r2SCAN+rVV10 gives UPSe (space group P4/nmm) a V/N of 21.4 Å³/atom. In the lab, it shows a volume of 21.30 Å³/atom (diffraction). anisotropic Eliashberg theory in PBEsol predicts that BeTaB (space group No. 187) has a Tc obtained by solving the anisotropic Eliashberg equations of 0.0 K. r2SCAN+U predicts that VMgLiF7 (space group No. 5) (remark: the magnetic order is undecided) has a largest site-resolved magnetic moment of 0.77 μ_B, a volume magnetization μ0M of 0.11 T and an energy advantage of parallel spin alignment over the best alternative arrangement of 0.0 meV per magnetic atom. DFT (LDA) predicts that BNO4 (space group No. 82) (remark: doubtful) has a hole effective mass (harmonic mean over directions) of 2.512 m_e. DFT (PBEsol) predicts that AlB2-type ScB2 (applied [11-20]–[1-100] shear of +1.5%) has an average DOS within approximately ±0.2 eV of the Fermi level of 0.307 states/eV per atom, an average vF of 6.065 10⁵ m/s, an unscreened plasma energy averaged over polarisation directions of 5.698 eV, an orientationally averaged ρλ figure of merit of 9.535 10⁻¹⁶ Ω m², a ΔE vs. the undeformed cell of 1.591 meV atom⁻¹ and a shear stress of 3.483 GPa. r2SCAN, of the electrons alone, at long wavelengths predicts that TiThBa2O6 (space group No. 148) has a RI of 2.176 and a birefringence δ of 0.013. DFT (PBE) gives KI (space group No. 227) a density ρ of 3.21 g/cm3, an energy relative to competing phases of 431 meV atom⁻¹ and an atomisation energy per atom of 2.16 eV atom⁻¹. As measured, KI (Fm-3m) has a cohesive energy of 125.1 kcal/mol. As measured, KI (NaCl structure, Fm-3m) has a density of 3.129 g/cm³ (298 K, X-ray density, X-ray diffraction). hybrid DFT (HSE06) predicts that Sn2ZrO6 (space group No. 60) has a computed minimum direct band gap of 4.33 eV. r2SCAN+rVV10 predicts that RuB2 (space group No. 59) has a density ρ of 7.61 g/cm3, an energy relative to competing phases of -14 meV atom⁻¹, an atomisation energy per atom of 6.74 eV atom⁻¹ and a density of states at the Fermi level of 0.18 per eV per atom. In experiments on it, the density is 7.567 g/cm³ (X-ray). DFT (PBE) gives Al8Re4La (space group No. 139) a density ρ of 8.36 g/cm3, an energy relative to competing phases of 21 meV atom⁻¹, an atomisation energy per atom of 5.18 eV atom⁻¹ and a density of states at the Fermi level of 0.35 per eV per atom. RPBE gives MoHf4C3N2(0001) surface (space group No. 166) an E_ads(dissociated CH4, adjacent fragments, RPBE) of -0.92 eV. MACE-MPA-0 (machine-learned potential) gives silver subfluoride (Ag2F) (-1% uniaxial strain parallel to [1-100]) a ΔE vs. the undeformed cell of 0.264 meV atom⁻¹ and a uniaxial stress σ (positive in tension) of -0.544 GPa. DFT (r2SCAN) gives RuGdCaH6 (space group No. 216) a density ρ of 5.49 g/cm3, an energy relative to competing phases of 35 meV atom⁻¹, an atomisation energy per atom of 3.56 eV atom⁻¹ and a density of states at the Fermi level of 0.29 per eV per atom. a symmetry test for polarity (on r2SCAN+rVV10's structure) predicts that Ti2Pb3O7 (space group No. 59) has an ideal polarisation reversal field of 0.0 MV/cm. DFT (PBEsol) gives MgHgS2 (space group P-4m2) (-2% biaxial strain in the (001) plane) a speed of sound (longitudinal, polycrystalline) of 4.034 km s⁻¹, a shear sound speed (polycrystalline) of 1.758 km s⁻¹ and a ΘD (elastic) of 205.9 K. r2SCAN+rVV10 gives Pt2Th(0 0 1) surface (space group No. 139) a specific surface energy of 1.39 J m⁻². DFT (PBEsol) predicts that cubic ZrBaO3 (space group No. 221) has a static relative permittivity of 75.0. Experimentally, ZrBaO3 (Pm-3m) has a static permittivity of 40 (ceramic, at 7 GHz). DFT (r2SCAN) gives Mo2TiB6 (space group No. 166) a V/N of 8.7 Å³/atom. DFT (r2SCAN) predicts that CoPO4 (space group No. 152) has a density ρ of 3.16 g/cm3 and an atomisation energy per atom of 5.09 eV atom⁻¹. PBE0@PBE gives GeSiC2 (space group No. 160) (+2.4% biaxial strain parallel to (0001)) a computed minimum vertical band gap of 3.482 eV. PBEsol with the coupling to phonons gives AlLa3O (space group No. 221) a Sommerfeld coefficient of 7.70 mJ/(mol K²). DFT (PBEsol) gives NbTiC2 (space group No. 141) a min. optical phonon freq. at Γ (imag. as negative) of 239.1 cm⁻¹, an ab-plane electron-phonon resistivity at 300 K of 14.32 micro-ohm cm, a 300 K lattice-scattering resistivity along c of 25.69 micro-ohm cm, an electron-phonon coupling strength λ of 0.459 and a conduction-electron mean free path at 300 K of 7.166 nm. GW (G0W0@PBE) predicts that cubic GaN has a computed minimum vertical band gap of 2.880 eV. Experiment gives it a band gap of 3.28 eV (zincblende, 0 K). r2SCAN+U predicts that MoLiO2 (space group No. 12) has a density ρ of 5.49 g/cm3 and an energy relative to competing phases of -37 meV atom⁻¹. r2SCAN+rVV10, for the best-conducting or the mean polarisation gives YPoSe (space group No. 71) an Epl of the lowest plasmon mode (best-conducting or average polarization) of 15.88 eV. DFT (r2SCAN) predicts that AuCe2N2Br (space group No. 11) has an E_form of -1.55 eV atom⁻¹. diffusion Monte Carlo on cohesion (with LDA's fixed nodes, against r2SCAN) predicts that BaBe2B2O6 (space group No. 12) has a ΔE_coh (DMC − DFT) of -0.07 eV atom⁻¹. PBEsol+DMFT at 600 K gives CrMnLiO3 (space group No. 5) (double counting: following, kelvin: 600) a magnetic-ion contribution to the states at the poorer edge of the DMFT gap (0 if there is no gap or a wide band sets it) of 62 % and an average long-lived magnetic moment of the Mn atoms from DMFT of 4.8 μ_B. DFT (r2SCAN) gives full-Heusler Fe2TiGe (space group Fm-3m) an E_form of -0.29 eV atom⁻¹. DFT (PBE) gives AuRb (space group No. 221) a density ρ of 6.35 g/cm3, an energy relative to competing phases of -13 meV atom⁻¹ and an atomisation energy per atom of 2.18 eV atom⁻¹. When it is measured, the density is 6.78 g/cm³ (CsCl type). hybrid DFT (HSE06) predicts that Te4IBr (space group No. 12) has a computed minimum direct band gap of 0.73 eV. DFT (r2SCAN) gives CrNbB4 (space group No. 191) a largest site-resolved magnetic moment of 2.38 μ_B, a volume magnetization μ0M of 0.00 T, a spin polarization ratio at the Fermi energy (absolute value) of 0.0 % and an energy advantage of parallel spin alignment over the best alternative arrangement of -27 meV per magnetic atom.